For Kr, the first ionisation energy is 14.00 eV. What is the first ionisation energy of Tl? It is 6.11 eV.